crystal; space group; system; theory; remark; result; lab value
inverse perovskite Ba₃OPb; Pm3̄m, no. 221; -; LAK; -; energy of formation -1.57 eV per atom; -
Fe₄Na₃O₈; P1, no. 1; -; r2SCAN+rVV10; -; net moment 0.07 μB per atom; -
F₃ISn₂; C222₁, no. 20; -; r2SCAN, static, by perturbation theory; -; "largest static d for like polarisations 0.35 pm/V; powder-averaged static d 0.25 pm/V"; -
CuKS₄Y₂; Cmcm, no. 63; -; r2SCAN meta-GGA; -; calculated least direct gap 1.29 eV; -
Ir₂KO₆; Fd3̄m, no. 227; -; DFT (PBE); -; volume 14.5 Å³ per atom; -
B2 AlCo; -; (111) plane strained biaxially by +2.25%; DFT (PBEsol); -; "resistivity from phonons at 300 K (in the basal plane) 4.378 μΩ cm; resistivity from phonons at 300 K (along c) 4.185 μΩ cm; electron-phonon coupling constant λ 0.069; electrons' mean free path at 300 K 56.85 nm"; unstrained AlCo (Pm-3m): resistivity = 16.6 μΩ cm
Fe₂O₅V; C2/c, no. 15; -; r2SCAN+U; -; "largest altermagnetic splitting 0.45 eV; mean altermagnetic splitting 0.162 eV"; -
C₃N₆Sc₂; C2/m, no. 12; -; HSE06 hybrid DFT; -; calculated band gap 3.99 eV; -
PtZr₃; Pm3̄n, no. 223; -; r2SCAN meta-GGA; -; "density 9.66 g/cm³; energy above competing phases 20 meV/atom; cohesive energy 6.29 eV/atom; states at Fermi level 1.21 per eV per atom"; -
Co₄GaGe₃; R3, no. 146; (112̄0) plane strained biaxially by -1%; CHGNet 0.3.0 (machine-learned potential); -; volume 12.4 Å³ per atom; -
Ti5N4H; R-3m; -; r2SCAN meta-GGA; -; "spread of the superconducting gap over the Fermi surface in r2SCAN 33 %; coherence length without defects in r2SCAN 10 nm; London penetration depth without defects 74 nm; product of λ and the phonons' mean square energy in r2SCAN 1838 meV²; logarithmic mean energy of the phonons that couple in r2SCAN 35.5 meV"; -
Ni₃O₄Zn; Pm3̄m, no. 221; -; DFT (PBE); not the ground state; net moment 0.59 μB per atom; -
AgSbS2; Fd-3m; -; an optimally tuned hybrid (PBE-based); -; "tuned share of exact exchange at short range 17.3 %; spread of the Wannier function that it's tuned on 3.79 Å²"; -
FeNNa; P6₃mc, no. 186; (101̄0) plane strained biaxially by +0.5%; PET-OMat-S+D3(BJ) (machine-learned potential); -; lowest optical phonon at the zone centre (negative if imaginary) 53.29 cm⁻¹; -
H₆SiSr; R3̄m, no. 166; -; HSE06 hybrid DFT; -; calculated least direct gap 3.99 eV; -
CsCl-type CsI; Pm-3m; -; DFT (PBEsol); -; volume 46.0 Å³ per atom; volume = 47.62 Å³/atom (diffraction)
vacancy-ordered double perovskite Cl₆PdRb₂; Fm3̄m, no. 225; (111) facet, film thickness 5.7 Å; vdW-DF; doubtful: it includes the strain energy of another functional's geometry; surface energy 0.22 J/m²; -
CsCu4Se3; P4/mmm; -; r2SCAN+rVV10; -; "density 6.30 g/cm³; energy above competing phases 20 meV/atom; cohesive energy 3.64 eV/atom; states at Fermi level 0.42 per eV per atom"; -
C₂ScV; R3̄m, no. 166; -; r2SCAN meta-GGA; -; "mean ε2 of the transitions between bands from 800 to 2500 nm 34.6; mean absorption of a small sphere in water from 700 to 1350 nm 5.8 μm² per μm³; mean absorption of a small sphere in water from 400 to 700 nm 14.6 μm² per μm³"; -
N₂SnSr; I4̄2d, no. 122; -; HSE06 hybrid DFT; -; calculated least direct gap 2.19 eV; -
Ba₂F₅O₈Si₂Y₃; Pba2, no. 32; -; r2SCAN meta-GGA; -; calculated band gap 5.63 eV; -
Nd₂O₉Ti₃; C2/m, no. 12; -; r2SCAN meta-GGA; -; "electronic permittivity 5.66; lowest optical vibration at Γ 57 cm⁻¹; highest vibration at Γ, with the longitudinal shift 946 cm⁻¹; mean frequency of the polar vibrations 115 cm⁻¹"; -
wurtzite SZn; -; uniaxially strained by -1% along [0001]; Stillinger-Weber (force field); -; "energy relative to the unstrained cell 0.421 meV/atom; uniaxial stress, positive in tension -0.684 GPa"; -
CoFeO₃; R3c, no. 161; -; r2SCAN+U; -; volume 9.3 Å³ per atom; -
Na₃PSe₄; P4̄2₁c, no. 114; -; MS2; doubtful: it includes the strain energy of another functional's geometry; energy of formation -0.83 eV per atom; -
P₂Si; Pnnm, no. 58; -; r2SCAN+rVV10; -; "density 3.12 g/cm³; energy above competing phases 36 meV/atom; cohesive energy 4.11 eV/atom; states at Fermi level 0.13 per eV per atom"; -
Sr2NH; R-3m; -; HSE06 hybrid DFT; -; net moment 0.00 μB per atom; -
LiPSe₂; Cc, no. 9; cell parameters taken from LiAsSe₂; PBE+D3; doubtful; hole mass (harmonic mean over directions) 0.633 m_e; -
CuAu-ordered Ga₀.₅Al₀.₅N; P4̄m2, no. 115; -; DFT-LDA; -; calculated smallest direct gap 3.111 eV; -
Co4AlB4; Immm; -; r2SCAN meta-GGA; the magnetic order is undecided; net moment 0.00 μB per atom; -
cubic SbTi₃; -; -; rev-vdW-DF2; -; volume 17.4 Å³ per atom; volume = 17.76 Å³/atom (diffraction)
C₂RuSi₃; P4̄m2, no. 115; -; r2SCAN meta-GGA; -; "density 5.17 g/cm³; cohesive energy 5.90 eV/atom; states at Fermi level 0.06 per eV per atom"; -